NaIrAsO6 (No. 163)
functional: HSE06 hybrid DFT
calculated band gap: 1.64 eV

AlF3(01-12) [R-3c] grown on HfO2(001) [Pbca]
functional: r2SCAN+rVV10
work of separation W_sep: 0.990 J/m2
minimum atom–atom distance between film and substrate: 1.88 Å
interface dipole barrier: 1.11 eV

ZnGaAlSO3 (No. 1)
functional: SevenNet-0 (machine-learned potential)
VRH shear modulus G: 33.36 GPa
modulus of elasticity (Hill average): 87.53 GPa
highest zone-center phonon frequency of the computed cell: 698.7 cm^-1
formation energy referenced to the I-4 phases of ZnGaAlS4 and ZnGaAlO4: 51.56 meV/atom
Poisson's ratio from the Hill-averaged bulk and shear moduli: 0.312
longitudinal sound speed in the polycrystalline material: 5.609 km/s

Sr2CoAuN (P4/mmm)
functional: PET-OMat-S (machine-learned potential)
VRH shear modulus G: 32.93 GPa
modulus of elasticity (Hill average): 84.72 GPa
elastic modulus C11: 110.3 GPa
elastic modulus C12: 21.74 GPa
elastic modulus C13: 31.97 GPa
elastic modulus C33: 245.4 GPa

Sr2CaWO6 (No. 12)
functional: HSE06 hybrid DFT
average volume per atom: 13.9 Å³/atom
expt.: Sr2CaWO6 (P21/c): volume = 13.84 Å³/atom (293 K, diffraction)

HfO2(111) [Fm-3m]/ZnO(10-10) [P63mc]
functional: r2SCAN+rVV10 with HSE06 band edges
valence-band edge of HfO2 above that of ZnO: -0.243 eV
conduction-band edge of HfO2 above that of ZnO: 2.67 eV
expt.: the interface of HfO2 with ZnO: conduction band offset = 2.29 eV (HfO2's edge is the higher)

LaPt4CuAl2 (No. 12)
functional: PET-OMat-S (machine-learned potential)
average volume per atom: 17.6 Å³/atom

RhTi on amorphous SiO2
functional: r2SCAN with HSE06 band edges
remark: a learned potential made the glass; doubtful
Schottky barrier Φ_p: 5.133 eV

Ca8FeGe (No. 129), wavelength: 555, thickness: 10
functional: r2SCAN, for the best-conducting or the mean polarisation
remark: above a zero of ε1 at 0.14 eV that is too damped to count
lowest plasmon resonance energy (max-conductivity or avg. polarization): 3.98 eV

BaSrMg12Zn8 (No. 187)
functional: BEEF-vdW
formation energy referenced to the P-6m2 phases of BaMg6Zn4 and SrMg6Zn4: -0.445 meV/atom

In4Al2N5As (P3m1)
functional: r2SCAN+rVV10
average volume per atom: 15.5 Å³/atom

K2U(PO4)2 (P-3)
functional: r2SCAN+U
P 3p electron count per atom (filled states): 1.0
VBM-referenced center of mass of the occupied P 3p partial DOS: -6.37 eV
O 2p electron count per atom (filled states): 4.9
VBM-referenced center of mass of the occupied O 2p partial DOS: -4.09 eV